First-principles data

Formula & Functional & Mean linear thermal expansion (100 K) [ppm/K] & Mean linear thermal expansion (200 K) [ppm/K] & Mean linear thermal expansion (300 K) [ppm/K] & Mean linear thermal expansion (400 K) [ppm/K] & Mean linear thermal expansion (500 K) [ppm/K] & Mean linear thermal expansion (700 K) [ppm/K] & observed \\
\hline
cubic double perovskite Sr$_{2}$AlTaO$_{6}$ & r2SCAN meta-GGA & 3.6 & 6.1 & 7.5 & 8.3 & 8.7 & 9.2 & linear thermal expansion coefficient = 9.7 10⁻⁶/K (300 K) \\